First-principles data

Within Stillinger-Weber (force field), zinc-blende ZnSe [F-43m] (+2% biaxial strain in the (001) plane) is found to have a strain energy of 5.378 meV per atom and a direction-averaged in-plane stress σip (positive for tension) of 1.927 GPa.

orthorhombic Mg6CoGe2H6 [Immm] was studied in r2SCAN, where its maximum on-site magnetic moment equals 0.56 Bohr magnetons, its saturation magnetization equals 0.00 T, its Fermi-level spin polarization magnitude equals 0.0 % and its magnetic energy difference ΔE = E_other − EFM (lowest-energy other order) equals -23.5 meV per magnetic atom.

PdCd2Zn [Pmm2] was studied in MACE-MPA-0 (machine-learned potential), where its lowest optical phonon frequency at Γ (imaginary shown as negative) equals 66.59 cm⁻¹.

Within r2SCAN, CsCuMnF6 [C2/c] (remark: the magnetic order is undecided) is found to have a maximum on-site magnetic moment of 3.19 Bohr magnetons, a saturation magnetization of 0.00 T and a magnetic energy difference ΔE = E_other − EFM (lowest-energy other order) of -42 meV per magnetic atom.

cubic ordered Cs0.5Rb0.5Cl [Fm-3m] was studied in PBE, where its density equals 3.45 g/cm³, its ΔE vs. competing phases equals 63 meV per atom and its E_coh equals 3.02 eV per atom.

hexagonal close-packed Os (at 6 GPa) was studied in PBE, where its basal-plane ρλ equals 6.412 10⁻¹⁶ Ω m² and its ρ0 × λ (∥ c) equals 4.341 10⁻¹⁶ Ω m².

AlB2-type VB2 [P6/mmm] was studied in r2SCAN, where its density equals 5.18 g/cm³, its ΔE vs. competing phases equals -61 meV per atom, its E_coh equals 6.46 eV per atom and its total density of states (TDOS) at EF equals 0.39 per eV per atom. Experimentally, it has a density of 5.05 g/cm³ and a cohesive energy of 438.2 kcal/mol (derived from formation enthalpy at 298 K).

Within LAK, Li2ClF [P4/mmm] is found to have a cell volume per atom of 12.7 Å³ per atom.

tetragonal KCuZnS2 [I-4m2] was studied in r2SCAN+rVV10, where its density equals 3.95 g/cm³, its ΔE vs. competing phases equals 15 meV per atom and its E_coh equals 3.49 eV per atom. When KCuZnS2 (tetragonal, I4/mmm) is measured, the density is 3.78 g/cm³ (calculated from X-ray cell).

Within r2SCAN, trigonal ZrW3Al2C2 [P3m1] is found to have a cell volume per atom of 14.0 Å³ per atom.

zinc-blende CuI was studied in PBE, where its cell volume per atom equals 28.5 Å³ per atom. Measurements on it find a volume of 29.08 Å³/atom (diffraction).

tetragonal Cs3LaI4Br2 [P42/m] was studied in r2SCAN+rVV10, where its calculated energy gap equals 3.85 eV.

Within r2SCAN+rVV10, tetragonal KBi [P4/mmm] is found to have a smallest principal plasma frequency ħω_p of 1.88 eV, a solar-weighted absorptance of a planar surface of 30 %, a localised surface plasmon Q factor (−ε1/ε2) for 555 nm light of 6.68, a reflectance (555 nm) of 70 % and a reflectance difference between polarizations at 555 nm of 75 points.

trigonal Pt2B [P-3m1] was studied in PBE, where its cell volume per atom equals 13.4 Å³ per atom.

Within r2SCAN, La3Cd2Al7 [R-3m] is found to have a density of 5.24 g/cm³, an E_coh of 3.68 eV per atom and a total density of states (TDOS) at EF of 0.29 per eV per atom.

monoclinic ZnIBr2Cl [C2/c] was studied in r2SCAN+rVV10, where its magnetic moment equals 0.00 μ_B/atom.